[DFT (PBEsol)] WTiO4 [Pnna]: volume = 9.7 A^3/atom
[DFT (PBEsol)] SmNi3B2 [P6/mmm]: volume = 11.0 A^3/atom
[DFT (r2SCAN)] CaIrGe2 [Cmcm]: volume = 20.0 A^3/atom
[r2SCAN+U+rVV10] K3Co2Br8 [R-3m]: volume = 32.0 A^3/atom
[DFT (r2SCAN)] Ga4Al2PSb5 [P3m1]: volume = 27.6 A^3/atom
[r2SCAN+rVV10] Ba2CaWO6 [C2/m]: volume = 14.7 A^3/atom [experimental value: Ba2CaWO6 (I4/m): volume = 14.81 Å³/atom (diffraction)]
[optPBE-vdW] ZrIr2SSe5 [Cm], external pressure of 1.5 GPa: volume = 21.5 A^3/atom
[DFT (r2SCAN)] TiAuAl [F-43m]: volume = 18.6 A^3/atom
[DFT (r2SCAN)] MgHfRhZn [F-43m]: volume = 16.5 A^3/atom
[DFT (r2SCAN)] Li3Ge [P63/mcm]: volume = 16.8 A^3/atom
[vdW-DF2] Ag2MoI4O14 [C2/c]: volume = 16.4 A^3/atom [experimental value: volume = 14.80 Å³/atom (293 K, diffraction)]
[DFT (r2SCAN)] LaGaSi [I41md]: volume = 22.4 A^3/atom
[r2SCAN+rVV10] Pt2HfS4 [I41/a]: volume = 17.7 A^3/atom
[AM05] BaCuSO [Pmmm], ε_[001] = +1.5%, uniaxial: volume = 20.0 A^3/atom
[DFT-LDA] 1T-TaS2 [P-3m1]: volume = 18.0 A^3/atom [experimental value: TaS2 (Fmm2): volume = 35.06 Å³/atom (diffraction)]
[DFT (r2SCAN)] Ca2Au5Al2 [P4/mmm]: volume = 20.3 A^3/atom